Computed values

Task: estimate the r2SCAN+rVV10 result for Si0.69Ti0.13B0.11Al0.07O1.91 glass (remark: a learned potential made the glass).
Answer: vibrational entropy at 300 K 1.76 k_B per atom and energy of zero-point motion 103 meV atom⁻¹

Task: estimate the DFT-r2SCAN result for Dy2OsB6 [Pbam] (remark: 4f levels left out).
Answer: energy above hull (E_hull) 0.0 meV atom⁻¹, total density of states (TDOS) at E_F 0.07 per eV per atom, Sommerfeld parameter γ from the bare DOS at E_F 1.44 mJ/(mol K²), ρ 10.03 g/cc and formation enthalpy with spin-orbit coupling -0.731 eV per atom

Q: What does DFT-r2SCAN give for orthorhombic Co3 Cu1 La3 [Cmcm, orthorhombic]?
A: The energy above hull (E_hull) is 82 meV atom⁻¹, the energy of cohesion is 4.28 eV per atom, the total density of states (TDOS) at E_F is 0.60 per eV per atom, the Sommerfeld parameter γ from the bare DOS at E_F is 9.87 mJ/(mol K²) and the ρ is 7.46 g/cc.

Q: What does DFT-r2SCAN give for NbPd2Ag [P4/mmm]?
A: The energy above hull (E_hull) is 86 meV atom⁻¹, the energy of cohesion is 4.62 eV per atom, the total density of states (TDOS) at E_F is 0.56 per eV per atom, the Sommerfeld parameter γ from the bare DOS at E_F is 5.32 mJ/(mol K²) and the ρ is 10.64 g/cc.

Task: estimate the DFT-r2SCAN result for SrRh6Ge3Si [P-6m2].
Answer: energy above hull (E_hull) 0.0 meV atom⁻¹, energy of cohesion 5.38 eV per atom, total density of states (TDOS) at E_F 0.39 per eV per atom, Sommerfeld parameter γ from the bare DOS at E_F 10.2 mJ/(mol K²) and ρ 9.30 g/cc

Task: estimate the DFT-PBEsol result for B2 NiAl [Pm-3m] (remark: doubtful).
Answer: S at 298.15 K 51.02 J/(mol K)
As measured, NiAl (Pm-3m) has a standard entropy of 54.1 J/(mol K) (cubic, 298 K).

Q: What does DFT-r2SCAN give for Pd7Pt4Cu [P-3m1]?
A: The energy above hull (E_hull) is 23 meV atom⁻¹, the energy of cohesion is 4.65 eV per atom, the total density of states (TDOS) at E_F is 1.51 per eV per atom, the Sommerfeld parameter γ from the bare DOS at E_F is 42.6 mJ/(mol K²), the ρ is 14.86 g/cc and the formation enthalpy with spin-orbit coupling is -0.037 eV per atom.

Q: What does DFT-r2SCAN give for orthorhombic Ba1 Ge2 Ru2 [Fddd, orthorhombic]?
A: The energy above hull (E_hull) is 0.0 meV atom⁻¹, the energy of cohesion is 5.02 eV per atom, the total density of states (TDOS) at E_F is 0.27 per eV per atom, the Sommerfeld parameter γ from the bare DOS at E_F is 3.15 mJ/(mol K²) and the ρ is 7.46 g/cc.

Q: What does DFT-r2SCAN give for tetragonal Lu1 Pd2 Si2 [I4/mmm, tetragonal]?
A: The energy above hull (E_hull) is 0.0 meV atom⁻¹, the energy of cohesion is 5.28 eV per atom, the total density of states (TDOS) at E_F is 0.42 per eV per atom, the Sommerfeld parameter γ from the bare DOS at E_F is 4.95 mJ/(mol K²) and the ρ is 8.93 g/cc.

Q: What does r2SCAN+rVV10 give for rhombohedral La1 Mg3 Sb3 [R-3, rhombohedral]?
A: The S_vib(50 K) is 35.7 J/(mol K), the S_vib(100 K) is 98.7 J/(mol K), the S_vib(200 K) is 196.0 J/(mol K), the S_vib(298 K) is 260.4 J/(mol K), the S_vib(600 K) is 378.7 J/(mol K) and the S_vib(1000 K) is 467.6 J/(mol K).

Q: What does PBEsol+DMFT give for Co8Pt [I4/mmm]?
A: The γ_el is 116.10 mJ/(mol K²).

Task: estimate the DFT-r2SCAN result for monoclinic In1 O6 Sr2 Te1 [P21/c, monoclinic].
Answer: energy above hull (E_hull) 102 meV atom⁻¹, energy of cohesion 4.70 eV per atom, total density of states (TDOS) at E_F 0.14 per eV per atom, Sommerfeld parameter γ from the bare DOS at E_F 3.4 mJ/(mol K²), ρ 6.12 g/cc and formation enthalpy with spin-orbit coupling -2.158 eV per atom

Task: estimate the DFT-r2SCAN result for tetragonal Au4 Bi1 Pd3 [I4/mmm, tetragonal].
Answer: energy above hull (E_hull) 77 meV atom⁻¹, energy of cohesion 3.61 eV per atom, total density of states (TDOS) at E_F 0.36 per eV per atom, Sommerfeld parameter γ from the bare DOS at E_F 6.80 mJ/(mol K²), ρ 15.41 g/cc and formation enthalpy with spin-orbit coupling -0.051 eV per atom

Q: What does PBEsol+DMFT give for cubic Nb1 Rh1 Sb1 [F-43m, cubic]?
A: The γ_el is 16.296 mJ/(mol K²).

Task: estimate the PBEsol+DMFT result for cubic Co2 Pb1 Sc1 [Fm-3m, cubic].
Answer: γ_el 40.60 mJ/(mol K²)

Task: estimate the DFT-r2SCAN result for orthorhombic As3 V5 [Pnma, orthorhombic].
Answer: energy above hull (E_hull) 25 meV atom⁻¹, energy of cohesion 4.57 eV per atom, total density of states (TDOS) at E_F 0.35 per eV per atom, Sommerfeld parameter γ from the bare DOS at E_F 6.64 mJ/(mol K²) and ρ 6.63 g/cc

Task: estimate the r2SCAN+rVV10 result for amorphous Zr75Ba25 oxide (remark: a learned potential made the glass).
Answer: vibrational entropy at 300 K 2.61 k_B per atom and energy of zero-point motion 62.2 meV atom⁻¹

Q: What does r2SCAN+rVV10 give for rhombohedral Eu2 I1 N1 [R-3m, rhombohedral]?
A: The energy above hull (E_hull) is 5 meV atom⁻¹, the energy of cohesion is 4.21 eV per atom, the total density of states (TDOS) at E_F is 0.60 per eV per atom, the Sommerfeld parameter γ from the bare DOS at E_F is 5.68 mJ/(mol K²), the ρ is 7.61 g/cc and the formation enthalpy with spin-orbit coupling is -1.451 eV per atom.

Q: What does r2SCAN+rVV10 give for monoclinic Co2 Ta1 Te6 [C2/m, monoclinic]?
A: The energy above hull (E_hull) is 44 meV atom⁻¹, the energy of cohesion is 3.93 eV per atom, the total density of states (TDOS) at E_F is 0.22 per eV per atom, the Sommerfeld parameter γ from the bare DOS at E_F is 4.59 mJ/(mol K²), the ρ is 7.79 g/cc and the formation enthalpy with spin-orbit coupling is -0.226 eV per atom.

Task: estimate the DFT-r2SCAN result for tetragonal Ni1 Pd1 Sc1 Si3 [I4/mmm, tetragonal].
Answer: energy above hull (E_hull) 3 meV atom⁻¹, energy of cohesion 5.16 eV per atom, total density of states (TDOS) at E_F 0.41 per eV per atom, Sommerfeld parameter γ from the bare DOS at E_F 5.88 mJ/(mol K²) and ρ 5.45 g/cc

Q: What does DFT-r2SCAN give for cubic Ho6 Mn23 [Fm-3m, cubic]?
A: The energy above hull (E_hull) is 0.0 meV atom⁻¹, the total density of states (TDOS) at E_F is 0.43 per eV per atom, the Sommerfeld parameter γ from the bare DOS at E_F is 29.3 mJ/(mol K²), the ρ is 7.35 g/cc and the net moment of the non-4f electrons is 34.86 μB per formula unit.

Q: What does DFT-r2SCAN give for hexagonal La1 Ni3 Zn2 [P6/mmm, hexagonal]?
A: The energy above hull (E_hull) is 30 meV atom⁻¹, the energy of cohesion is 3.81 eV per atom, the total density of states (TDOS) at E_F is 0.47 per eV per atom, the Sommerfeld parameter γ from the bare DOS at E_F is 6.60 mJ/(mol K²) and the ρ is 8.10 g/cc.

Q: What does r2SCAN, quasi-harmonic to first order, at constant pressure, with the electrons' part, if any give for B33 TiNi?
A: The heat capacity at constant pressure at 300 K (r2SCAN) is 47.8 J/(mol K).
Measurements on TiNi (phase not stated) find a heat capacity of 48.2 J/(mol K) (approximate value).

Task: estimate the DFT-r2SCAN result for tetragonal Co1 La1 Mg1 Y2 [P4/mmm, tetragonal].
Answer: energy above hull (E_hull) 114 meV atom⁻¹, energy of cohesion 3.71 eV per atom, total density of states (TDOS) at E_F 1.30 per eV per atom, Sommerfeld parameter γ from the bare DOS at E_F 15.30 mJ/(mol K²) and ρ 4.50 g/cc

Task: estimate the DFT-r2SCAN result for orthorhombic Ni1 Sn8 Y4 [Pmm2, orthorhombic].
Answer: energy above hull (E_hull) 10 meV atom⁻¹, energy of cohesion 4.25 eV per atom, total density of states (TDOS) at E_F 0.33 per eV per atom, Sommerfeld parameter γ from the bare DOS at E_F 10.0 mJ/(mol K²), ρ 6.97 g/cc and formation enthalpy with spin-orbit coupling -0.617 eV per atom

Q: What does DFT-r2SCAN give for tetragonal In4 Mg4 Sr5 [I4/m, tetragonal]?
A: The energy above hull (E_hull) is 37 meV atom⁻¹, the energy of cohesion is 2.32 eV per atom, the total density of states (TDOS) at E_F is 0.67 per eV per atom, the Sommerfeld parameter γ from the bare DOS at E_F is 20.5 mJ/(mol K²) and the ρ is 3.94 g/cc.

Q: What does DFT-r2SCAN give for La2Rh5Zn2In [P4/mbm]?
A: The energy above hull (E_hull) is 52 meV atom⁻¹, the energy of cohesion is 4.65 eV per atom, the total density of states (TDOS) at E_F is 0.50 per eV per atom, the Sommerfeld parameter γ from the bare DOS at E_F is 11.9 mJ/(mol K²) and the ρ is 9.68 g/cc.

Task: estimate the r2SCAN+rVV10 result for Ge0.4Sb0.09Te0.51 glass (remark: a learned potential made the glass).
Answer: vibrational entropy at 300 K 5.58 k_B per atom and energy of zero-point motion 20.2 meV atom⁻¹

Q: What does r2SCAN, quasi-harmonic to first order, at constant pressure, with the electrons' part, if any give for tetragonal Al2 Ge1 Te1 [I-42d, tetragonal]?
A: The heat capacity at constant pressure at 300 K (r2SCAN) is 91.2 J/(mol K).

Q: What does r2SCAN+rVV10, harmonic give for tetragonal Ag1 K1 Se2 [P4/mbm, tetragonal] (element: Ag)?
A: The band-edge frequency ratio f_upper/f_lower of the first phononic bandgap calculated with r2SCAN (1 if no gap exists) is 1.33, the zero-point energy E_ZP from r2SCAN phonons is 23.2 meV atom⁻¹, the r2SCAN vibrational entropy at 298 K is 167.2 J/(mol K), the average vibrational frequency of Ag (r2SCAN) is 137 cm-1, the average Ag force constant (r2SCAN+vdW) is 167 N/m and the RMS displacement of Ag along one axis at 0 K (r2SCAN) is 0.044 Å.

Q: What does PBEsol+DMFT give for RuO2 [P42/mnm]?
A: The γ_el is 14.316 mJ/(mol K²).
Experimentally, it has a Sommerfeld coefficient of 5.13 mJ/(mol K²) (from 1.1 to 10 K, from the heat capacity, on a single crystal).

Task: estimate the DFT-r2SCAN result for monoclinic Sb1 Zn1 Zr2 [P21/m, monoclinic].
Answer: energy above hull (E_hull) 85 meV atom⁻¹, energy of cohesion 4.47 eV per atom, total density of states (TDOS) at E_F 0.49 per eV per atom, Sommerfeld parameter γ from the bare DOS at E_F 4.64 mJ/(mol K²), ρ 7.40 g/cc and formation enthalpy with spin-orbit coupling -0.618 eV per atom